Crystal, Symmetry, Case, Method, Remark, Optical index n, n_max − n_min, measured
W5Li7O16, No. 8, -, "HSE06, on the structure from r2SCAN+U+rVV10, of the electrons alone, at long wavelengths", -, 2.095, 0.337, -
SrMnC2O6, No. 2, -, "HSE06, on the structure from r2SCAN+U, of the electrons alone, at long wavelengths", -, 1.659, 0.190, -
phenakite-type MoLi2O4, -, -, RPBE, "of the electrons alone, at long wavelengths", 1.65, 0.00816, -
wolframite-type WMnO4, -, -, RPBE, "of the electrons alone, at long wavelengths", 2.54, 0.313, "refractive index 2.22 (huebnerite, at 589 nm), size of the birefringence 0.13 (hübnerite, single crystal, at 589 nm)"
AlNdO3, No. 167, -, revPBE+D3, "of the electrons alone, at long wavelengths", 2.13, 0.0305, -
rocksalt LiCl, No. 225, structure relaxed with r2SCAN+rVV10, DFT-r2SCAN, "of the electrons alone, at long wavelengths", 1.69, 0.000, "refractive index 1.662 (at 589.3 nm, immersion method)"
euclase (BeAlSiO5H), -, -, DFT-HSE06, "of the electrons alone, at long wavelengths", 1.64, 0.0195, "refractive index 1.65 (euclase, at 589 nm, single value listed), size of the birefringence 0.02 (euclase, at 589 nm)"
scheelite-type MoCaO4, -, -, DFT-PBE, "of the electrons alone, at long wavelengths", 1.97, 0.00286, "refractive index 1.974 (powellite, tetragonal, at 589 nm), size of the birefringence 0.011 (powellite, at 589 nm)"
TaCu2RbTe4, No. 40, -, "r2SCAN, of the electrons alone, at long wavelengths", -, 2.627, 0.212, -
α-BiB3O6, -, -, r2SCANh, "of the electrons alone, at long wavelengths", 1.79, 0.156, "refractive index 1.757 (single crystal, at 1064 nm, least principal value, 298 K)"
BaNd2Ti3O10, P21/m, -, DFT (LDA), "it relaxed far from the starting structure; of the electrons alone, at long wavelengths", 2.33, 0.103, -